Simulation summary

Within DFT-PBEsol, TiPdSi [F-43m] is found to have a lowest ω_opt(Γ) (< 0 if imaginary) of 265.4 cm^-1, an average linear CTE at room temperature of 7.101 ppm/°C, a heat-capacity-weighted average of the mode Grüneisen parameters at room temperature of 1.510, a Cp at room temperature of 67.41 J/(mol K) and a third-law entropy at 298.15 K of 75.84 J/(mol K).

Within PET-OMAD-S (machine-learned potential), Ag2AlBSe4 [I-4] is found to have a lowest ω_opt(Γ) (< 0 if imaginary) of 23.41 cm^-1, an average linear CTE at room temperature of 10.32 ppm/°C, a heat-capacity-weighted average of the mode Grüneisen parameters at room temperature of 1.222, a Cp at room temperature of 181.04 J/(mol K) and a third-law entropy at 298.15 K of 278.32 J/(mol K).

Within PET-OMAD-S (machine-learned potential), Al2B4N3P3 [C222] is found to have a lowest ω_opt(Γ) (< 0 if imaginary) of 173.4 cm^-1, an average linear CTE at room temperature of 4.995 ppm/°C, a heat-capacity-weighted average of the mode Grüneisen parameters at room temperature of 1.048, a Cp at room temperature of 183.2 J/(mol K) and a third-law entropy at 298.15 K of 128.5 J/(mol K).

Within DFT-PBEsol, intermetallic MgTiRhAl [F-43m] is found to have a lowest ω_opt(Γ) (< 0 if imaginary) of 180.2 cm^-1, an average high-frequency dielectric constant of 23.63, an average linear CTE at room temperature of 10.60 ppm/°C, a heat-capacity-weighted average of the mode Grüneisen parameters at room temperature of 1.810, a Cp at room temperature of 90.08 J/(mol K) and a third-law entropy at 298.15 K of 101.96 J/(mol K).

indium orthophosphate (InPO4) [I4_1/amd] was studied in PET-OMAD-S (machine-learned potential), where its lowest ω_opt(Γ) (< 0 if imaginary) equals 94.72 cm^-1, its average linear CTE at room temperature equals 6.894 ppm/°C, its in-plane (⊥ c) coefficient of linear thermal expansion at room temperature equals 8.044 ppm/°C, its linear expansion coefficient α∥c at room temperature equals 4.596 ppm/°C, its heat-capacity-weighted average of the mode Grüneisen parameters at room temperature equals 1.119 and its Cp at room temperature equals 103.02 J/(mol K).

TiNiSi4 [R-3m] was studied in PET-OMAD-S (machine-learned potential), where its lowest ω_opt(Γ) (< 0 if imaginary) equals 164.6 cm^-1, its average linear CTE at room temperature equals 9.199 ppm/°C, its in-plane (⊥ c) coefficient of linear thermal expansion at room temperature equals 12.11 ppm/°C, its linear expansion coefficient α∥c at room temperature equals 3.389 ppm/°C, its heat-capacity-weighted average of the mode Grüneisen parameters at room temperature equals 1.549 and its Cp at room temperature equals 128.88 J/(mol K).

Within PET-OMAD-S (machine-learned potential), GaAl2As2Sb [I-4m2] is found to have a lowest ω_opt(Γ) (< 0 if imaginary) of 66.50 cm^-1, an average linear CTE at room temperature of 3.986 ppm/°C, a heat-capacity-weighted average of the mode Grüneisen parameters at room temperature of 0.461, a Cp at room temperature of 136.98 J/(mol K) and a third-law entropy at 298.15 K of 191.94 J/(mol K).

Within PET-OMAD-S (machine-learned potential), Ba2SrSO6 [Fm-3m] is found to have a lowest ω_opt(Γ) (< 0 if imaginary) of 110.9 cm^-1, an average linear CTE at room temperature of 11.34 ppm/°C, a heat-capacity-weighted average of the mode Grüneisen parameters at room temperature of 1.729, a Cp at room temperature of 195.4 J/(mol K) and a third-law entropy at 298.15 K of 214.6 J/(mol K).

intermetallic Ni2AuIn [P4/mmm] was studied in DFT-PBEsol, where its lowest ω_opt(Γ) (< 0 if imaginary) equals 101.7 cm^-1, its average linear CTE at room temperature equals 12.98 ppm/°C, its heat-capacity-weighted average of the mode Grüneisen parameters at room temperature equals 2.334, its Cp at room temperature equals 99.32 J/(mol K) and its third-law entropy at 298.15 K equals 147.88 J/(mol K).

Within DFT-r2SCAN, intermetallic Ca2AuAg [P4/mmm] is found to have a lowest ω_opt(Γ) (< 0 if imaginary) of 33.30 cm^-1, an average linear CTE at room temperature of 22.23 ppm/°C, a heat-capacity-weighted average of the mode Grüneisen parameters at room temperature of 1.896, a Cp at room temperature of 102.64 J/(mol K) and a third-law entropy at 298.15 K of 185.80 J/(mol K).

When BiB3O6 (C2) is measured, the linear thermal expansion coefficient is 50.4 10⁻⁶/K (along b, 298.15 to 572.65 K, principal coefficient α2) and the heat capacity is 169 J/(mol K) (323 K). Within DFT-PBEsol, α-BiB3O6 [C2] is found to have a lowest ω_opt(Γ) (< 0 if imaginary) of 125.7 cm^-1, an average linear CTE at room temperature of 15.41 ppm/°C, a heat-capacity-weighted average of the mode Grüneisen parameters at room temperature of 0.453, a Cp at room temperature of 145.0 J/(mol K) and a third-law entropy at 298.15 K of 156.3 J/(mol K).

Within DFT-PBEsol, HfPb2GeO8 [Cmm2] is found to have a lowest ω_opt(Γ) (< 0 if imaginary) of 65.73 cm^-1, an average linear CTE at room temperature of 4.177 ppm/°C, a heat-capacity-weighted average of the mode Grüneisen parameters at room temperature of 0.832, a Cp at room temperature of 236.4 J/(mol K) and a third-law entropy at 298.15 K of 255.0 J/(mol K).

Within PET-OMAD-S (machine-learned potential), Heusler VFe2Ga is found to have a lowest ω_opt(Γ) (< 0 if imaginary) of 221.1 cm^-1, an average linear CTE at room temperature of 8.906 ppm/°C, a heat-capacity-weighted average of the mode Grüneisen parameters at room temperature of 1.865, a Cp at room temperature of 90.56 J/(mol K) and a third-law entropy at 298.15 K of 96.48 J/(mol K).

Y2PtAg [Fm-3m] was studied in DFT-PBEsol, where its lowest ω_opt(Γ) (< 0 if imaginary) equals 52.83 cm^-1, its average linear CTE at room temperature equals 13.65 ppm/°C, its heat-capacity-weighted average of the mode Grüneisen parameters at room temperature equals 2.119, its Cp at room temperature equals 101.96 J/(mol K) and its third-law entropy at 298.15 K equals 189.92 J/(mol K).

Within PET-OMAD-S (machine-learned potential), HfZrCN [P4/mmm] is found to have a lowest ω_opt(Γ) (< 0 if imaginary) of 179.8 cm^-1, an average linear CTE at room temperature of 6.247 ppm/°C, an in-plane (⊥ c) coefficient of linear thermal expansion at room temperature of 6.671 ppm/°C, a linear expansion coefficient α∥c at room temperature of 5.398 ppm/°C, a heat-capacity-weighted average of the mode Grüneisen parameters at room temperature of 1.679 and a Cp at room temperature of 77.20 J/(mol K).

Within PET-OMAD-S (machine-learned potential), intermetallic Hf2Pd [I4/mmm] is found to have a lowest ω_opt(Γ) (< 0 if imaginary) of 106.3 cm^-1, an average linear CTE at room temperature of 10.40 ppm/°C, a heat-capacity-weighted average of the mode Grüneisen parameters at room temperature of 1.954, a Cp at room temperature of 74.37 J/(mol K) and a third-law entropy at 298.15 K of 129.18 J/(mol K).

intermetallic TaRhNi2 [P4/mmm] was studied in DFT-PBEsol, where its lowest ω_opt(Γ) (< 0 if imaginary) equals 127.5 cm^-1, its average linear CTE at room temperature equals 8.175 ppm/°C, its heat-capacity-weighted average of the mode Grüneisen parameters at room temperature equals 2.063, its Cp at room temperature equals 95.64 J/(mol K) and its third-law entropy at 298.15 K equals 123.12 J/(mol K).

Within PET-OMAD-S (machine-learned potential), zirconium platinum ruthenium silicide (Zr2PtRuSi2) [Pmn2_1] is found to have a lowest ω_opt(Γ) (< 0 if imaginary) of 96.17 cm^-1, an average linear CTE at room temperature of 8.002 ppm/°C, a heat-capacity-weighted average of the mode Grüneisen parameters at room temperature of 1.827, a Cp at room temperature of 137.16 J/(mol K) and a third-law entropy at 298.15 K of 172.80 J/(mol K).

In experiments on RuS2 (Pa-3) at ambient pressure, the heat capacity is 60.81 J/(mol K) (powder, 298.15 K, adiabatic calorimetry). In experiments on RuS2 (pyrite type, Pa-3) at ambient pressure, the standard entropy is 54.4 J/(mol K) (298 K). laurite (ruthenium(IV) sulfide) (RuS2) (pressure: 9 GPa) was studied in PET-OMAD-S (machine-learned potential), where its lowest ω_opt(Γ) (< 0 if imaginary) equals 180.2 cm^-1, its average linear CTE at room temperature equals 5.564 ppm/°C, its heat-capacity-weighted average of the mode Grüneisen parameters at room temperature equals 1.522, its Cp at room temperature equals 61.41 J/(mol K) and its third-law entropy at 298.15 K equals 53.82 J/(mol K).

When ZrS2 (P-3m1) is measured, the linear thermal expansion coefficient is 11.7 10⁻⁶/K (300 to 1273 K), the heat capacity is 68.8 J/(mol K) (298 K) and the standard entropy is 18.7 cal/(mol K) (298 K). zirconium disulphide (ZrS2) [Fd-3m] was studied in DFT-r2SCAN, where its lowest ω_opt(Γ) (< 0 if imaginary) equals 59.72 cm^-1, its average linear CTE at room temperature equals 9.957 ppm/°C, its heat-capacity-weighted average of the mode Grüneisen parameters at room temperature equals 0.845, its Cp at room temperature equals 68.16 J/(mol K) and its third-law entropy at 298.15 K equals 85.05 J/(mol K).

Within DFT-PBEsol, CuIn3P2Se2 [P-4m2] is found to have a lowest ω_opt(Γ) (< 0 if imaginary) of 44.90 cm^-1, an average linear CTE at room temperature of 6.015 ppm/°C, a heat-capacity-weighted average of the mode Grüneisen parameters at room temperature of 0.741, a Cp at room temperature of 186.80 J/(mol K) and a third-law entropy at 298.15 K of 287.76 J/(mol K).

Within PET-OMAD-S (machine-learned potential), intermetallic PtIr2 [P-3m1] is found to have a lowest ω_opt(Γ) (< 0 if imaginary) of 82.31 cm^-1, an average linear CTE at room temperature of 7.176 ppm/°C, an in-plane (⊥ c) coefficient of linear thermal expansion at room temperature of 7.239 ppm/°C, a linear expansion coefficient α∥c at room temperature of 7.049 ppm/°C, a heat-capacity-weighted average of the mode Grüneisen parameters at room temperature of 2.471 and a Cp at room temperature of 73.02 J/(mol K).

ordered Hg0.5Cd0.5Se0.25Te0.75 [Fmm2] was studied in DFT-PBEsol, where its lowest ω_opt(Γ) (< 0 if imaginary) equals 24.79 cm^-1, its average linear CTE at room temperature equals 4.424 ppm/°C, its heat-capacity-weighted average of the mode Grüneisen parameters at room temperature equals 0.473, its Cp at room temperature equals 48.82 J/(mol K) and its third-law entropy at 298.15 K equals 99.12 J/(mol K).

Within PET-OMAD-S (machine-learned potential), scandium bismuth oxide (ScBiO4) [Cmmm] is found to have a lowest ω_opt(Γ) (< 0 if imaginary) of 80.16 cm^-1, an average linear CTE at room temperature of 4.677 ppm/°C, a heat-capacity-weighted average of the mode Grüneisen parameters at room temperature of 0.823, a Cp at room temperature of 118.98 J/(mol K) and a third-law entropy at 298.15 K of 123.66 J/(mol K).

Within DFT-PBEsol, intermetallic CaLaCdCu [F-43m] is found to have a lowest ω_opt(Γ) (< 0 if imaginary) of 62.31 cm^-1, an average linear CTE at room temperature of 16.66 ppm/°C, a heat-capacity-weighted average of the mode Grüneisen parameters at room temperature of 1.494, a Cp at room temperature of 101.88 J/(mol K) and a third-law entropy at 298.15 K of 187.96 J/(mol K).

ordered ScP0.5As0.5 [R-3m] was studied in PET-OMAD-S (machine-learned potential), where its lowest ω_opt(Γ) (< 0 if imaginary) equals 196.1 cm^-1, its average linear CTE at room temperature equals 9.273 ppm/°C, its in-plane (⊥ c) coefficient of linear thermal expansion at room temperature equals 10.25 ppm/°C, its linear expansion coefficient α∥c at room temperature equals 7.318 ppm/°C, its heat-capacity-weighted average of the mode Grüneisen parameters at room temperature equals 1.256 and its Cp at room temperature equals 45.84 J/(mol K).

When B (phase not stated) at ambient pressure is measured, the linear thermal expansion coefficient is 5 10⁻⁶/K (296 K, boron fibre, density 2.4 g/cm3) and the linear thermal expansion coefficient is 5 10⁻⁶/K (273 to 373 K). When B (β, rhombohedral, R-3m) at ambient pressure is measured, the Grüneisen parameter is 1 (high-temperature value, thermal expansion). When B (β-rhombohedral, R-3m) at ambient pressure is measured, the heat capacity is 2.65 cal/(mol K) (298 K). α-B [R-3m] (at 5 GPa) was studied in DFT-PBEsol, where its lowest ω_opt(Γ) (< 0 if imaginary) equals 488.8 cm^-1, its average linear CTE at room temperature equals 3.029 ppm/°C, its in-plane (⊥ c) coefficient of linear thermal expansion at room temperature equals 3.229 ppm/°C, its linear expansion coefficient α∥c at room temperature equals 2.629 ppm/°C, its heat-capacity-weighted average of the mode Grüneisen parameters at room temperature equals 0.855 and its Cp at room temperature equals 10.65 J/(mol K).

BeCd3Se2Te2 [Cmm2] was studied in DFT-PBEsol, where its lowest ω_opt(Γ) (< 0 if imaginary) equals 38.83 cm^-1, its average linear CTE at room temperature equals 5.649 ppm/°C, its heat-capacity-weighted average of the mode Grüneisen parameters at room temperature equals 0.615, its Cp at room temperature equals 188.08 J/(mol K) and its third-law entropy at 298.15 K equals 323.92 J/(mol K).

MgLuNO [P4/mmm] was studied in DFT-r2SCAN, where its lowest ω_opt(Γ) (< 0 if imaginary) equals 110.9 cm^-1, its average linear CTE at room temperature equals 13.13 ppm/°C, its in-plane (⊥ c) coefficient of linear thermal expansion at room temperature equals 19.28 ppm/°C, its linear expansion coefficient α∥c at room temperature equals 0.839 ppm/°C, its heat-capacity-weighted average of the mode Grüneisen parameters at room temperature equals 2.380 and its Cp at room temperature equals 83.40 J/(mol K).

Within DFT-r2SCAN, WTi2Si6 [C222] is found to have a lowest ω_opt(Γ) (< 0 if imaginary) of 126.2 cm^-1, an average linear CTE at room temperature of 7.697 ppm/°C, a heat-capacity-weighted average of the mode Grüneisen parameters at room temperature of 1.571, a Cp at room temperature of 194.58 J/(mol K) and a third-law entropy at 298.15 K of 184.59 J/(mol K).

GaBNP [Pmc2_1] was studied in DFT-PBEsol, where its lowest ω_opt(Γ) (< 0 if imaginary) equals 120.2 cm^-1, its average linear CTE at room temperature equals 4.494 ppm/°C, its heat-capacity-weighted average of the mode Grüneisen parameters at room temperature equals 0.926, its Cp at room temperature equals 68.16 J/(mol K) and its third-law entropy at 298.15 K equals 58.56 J/(mol K).

Measurements on MgTiO3 (R-3) find a linear thermal expansion coefficient of 9.2 10⁻⁶/K (313 to 673 K, commercial dielectric ceramic grade), a heat capacity of 91.88 J/(mol K) (298 K) and a standard entropy of 74.52 J/(mol K) (298 K). magnesium titanium trioxide (MgTiO3) [C2/m] was studied in PET-OMAD-S (machine-learned potential), where its lowest ω_opt(Γ) (< 0 if imaginary) equals 114.5 cm^-1, its average linear CTE at room temperature equals 9.430 ppm/°C, its heat-capacity-weighted average of the mode Grüneisen parameters at room temperature equals 1.248, its Cp at room temperature equals 93.10 J/(mol K) and its third-law entropy at 298.15 K equals 84.65 J/(mol K).